Calculated properties

We ran r2SCAN+rVV10 on orthorhombic CaNb2O6(100) on a tetragonal ZnGa2Se4(100) substrate and found that its work of separation W_sep is 0.224 J/m^2, its minimum interfacial distance is 3.05 angstrom and its interface dipole potential is -0.469 eV.
We ran r2SCAN+rVV10 on Bi2Ca6Pd (P-62m, No. 189) and found that its formation energy from the elements is -0.75 eV atom⁻¹.
We ran r2SCAN on CrFeNi3 (C2/m, No. 12) and found that its density of states at the Fermi level is 0.84 per eV per atom.
We ran r2SCAN+rVV10 on HfO6Pb2Ti (Fm-3m, No. 225) and found that its orientationally averaged effective hole mass (harmonic average) is 0.463 mₑ.
We ran r2SCAN on SrMgCuSi2 (I-4m2) and found that its CIELAB lightness L* is 71, its a* value is 1, its CIELAB b* (+ yellow, − blue) is -2 and its colour coordinate C* (CIELAB) is 3.
We ran SevenNet-0 (machine-learned potential) on Pd incorporated on the Rh sublattice in Pt2Rh (I4/mmm, No. 139) (sublattice concentration 1/9) and found that its substitutional energy is -0.07 eV.
We ran r2SCAN on AlSc5Sn3 (P6_3/mcm, No. 193) and found that its mean-field ordering temperature is 74 K and its Curie–Weiss temperature is 51 K.
We ran r2SCAN on InRb2S4Sc (P-3m1, No. 164) and found that its lowest Γ-point phonon frequency excluding acoustic modes (imaginary reported as negative) is 48.50 1/cm, its mean high-frequency relative permittivity is 5.058, its long-wavelength index of refraction (isotropic average) is 2.249 and its optical anisotropy Δn (n_e − n_o) is -0.277.
We ran vdW-DF3-opt1 on CuGeLa (P-6m2, No. 187) and found that its atomic volume is 21.3 Å³/atom.
When Sc2HfZn3 (P4/mmm) is calculated with r2SCAN, the theoretical SOC-corrected band gap is 0.00 eV.
We ran r2SCAN on Sc6Zn5In (Immm) and found that its real relative permittivity (n² − k²) at 633 nm is 0.50 and its imaginary relative permittivity (2nk) at 633 nm is 19.
We ran phonons alone in r2SCAN, at 300 K on GaGe3Ti2 (C2, No. 5) (spin-orbit: if heavy) and found that its phonon-limited electrical resistivity at 300 K is 19.79 μΩ-cm and its electron MFP at 300 K (r²SCAN, incl. SOC correction if any) is 6.1 nm.
We ran r2SCAN on Co2RuSc8 (C2/m, No. 12) and found that its mean Bader basin volume V_Bader of Sc is 13.6 Å^3, its mean Bader basin volume V_Bader of Co is 32.2 Å^3 and its mean Bader basin volume V_Bader of Ru is 40.6 Å^3.
We ran r2SCAN on InMg4Pt5 (P4/mmm, No. 123) and found that its theoretical SOC-corrected band gap is 0.00 eV.
When Pd8TaZn2 (C2/m, No. 12) is calculated with r2SCAN, the average imaginary part of the interband relative permittivity (800–2500 nm) is 45.
When cubic LaMg2(100) on a tetragonal Ba3In2O6(001) substrate is calculated with r2SCAN+rVV10 (remark: this method failed a lab check: work of separation), the work of separation W_sep is 1.76 J/m^2.
When MnMoSi2Y (I-4m2, No. 119) is calculated with r2SCAN with spin–orbit coupling, the anisotropy constant K is 0.51 MJ/m³, the anisotropy energy E_ani is 0.27 meV per magnetic atom, the μ₀H_K is 3.3 T, the magnetic hardness parameter is 2.07, the theoretical limit of the magnetic energy product (BH)_max is 30 kJ/m³ and the μ₀M_spin is 0.39 T.
We ran r2SCAN+rVV10 on Br4I2K2LiSc (I4/m, No. 87) ((110) plane strained biaxially by -1.5%) and found that its atomic volume is 30.6 Å³/atom.
When Ni4SnSiO8 (F-43m) (at 4 GPa) is calculated with rigid-ion Morse (force field), the lowest Γ-point phonon frequency excluding acoustic modes (imaginary reported as negative) is 139.5 1/cm.
We ran r2SCAN on B6Co21Sb2 (Fm-3m, No. 225) and found that its imaginary relative permittivity (2nk) at 633 nm is 21.
We ran r2SCAN with spin–orbit coupling on In2O6W (P2/c, No. 13) and found that its valence-band spin splitting is 0.00 meV, its valence-band spin-splitting coefficient α is 0.00 eV Å, its spin splitting Δ_CB is 0.00 meV and its spin-splitting coefficient α for conduction electrons is 0.00 eV Å.
When Hf2S2Se4V (Cm, No. 8) is calculated with r2SCAN+D3(BJ), the atomic volume is 22.6 Å³/atom.
When stannite CuInSe4Zn2 is calculated with r2SCAN, the κ_L along the highest-κ direction at 300 K (r2SCAN, BTE) is 8.28 W/m-K, the isotopically pure average lattice thermal conductivity at 300 K (r2SCAN, BTE) is 8.35 W/m-K, the four-phonon scattering fraction for heat-carrying modes at 300 K from the Boltzmann transport equation with r2SCAN is 14.6 %, the MFP below which phonons contribute 50% of κ_lat at 300 K (r²SCAN, BTE) is 120.8 nm, the r2SCAN phonon thermal conductivity in the a direction at 300 K from Boltzmann transport theory is 8.23 W/m-K and the κ_lat,b (300 K, BTE, r2SCAN) is 8.23 W/m-K.
When ScNb3Sn2C2 (P3m1) is calculated with r2SCAN, the ρλ along the worst axis is 49.1 ×10⁻¹⁶ Ω m².
When O9P2Sn2 (Pnma, No. 62) is calculated with r2SCAN, the E above hull is 74 meV/atom, the cohesive energy is 5.07 eV atom⁻¹, the crystal density is 3.98 g/cm^3 and the formation energy per atom including spin-orbit coupling is -2.075 eV atom⁻¹.
We ran revPBE+D3 on B12Ga3IK3S12Sm (P6_322, No. 182) and found that its atomic volume is 20.2 Å³/atom. Experiment gives it a volume of 21.05 Å³/atom (293 K, diffraction).
We ran r2SCAN+rVV10 on 1T-hafnium(IV) selenide and found that its density of states effective mass for electrons is 1.8 mₑ, its 300 K effective density of conduction-band states N_C is 5.9e+19 cm⁻³, its E_CB2 − E_CB1 is 2.56 eV, its hole effective mass m_h* is 0.51 mₑ, its density of states effective mass of holes is 1.9 mₑ and its effective density of states in the valence band at 300 K is 6.8e+19 cm⁻³.
We ran HSE06 on Cl8Ti2Tl (P-1, No. 2) and found that its magnitude of the largest Ti magnetic moment within atomic spheres is 0.73 Bohr magnetons.
We ran HSE06 on BiNNiO (P4/nmm, No. 129) and found that its electronic DOS in a window of about ±0.2 eV centered on the Fermi energy is 0.110 states/eV per atom.
We ran r2SCAN on B2 RuV(111) surface (terminated by V over Ru) and found that its work function φ is 3.93 eV.
When Gd incorporated on the Li sublattice in Li8Nb2O9 (P-1, No. 2) (on the 2i (0.29, 0.63, 0.05) site) is calculated with r2SCAN with HSE06 band edges (remark: further charges may be stable; 4f levels left out), the ε(2+/1+) − E_v is 3.99 eV and the ε(1+/0) − E_v is 4.26 eV.
We ran WC on FeV4W3 (Im-3m, No. 229) and found that its atomic volume is 13.7 Å³/atom.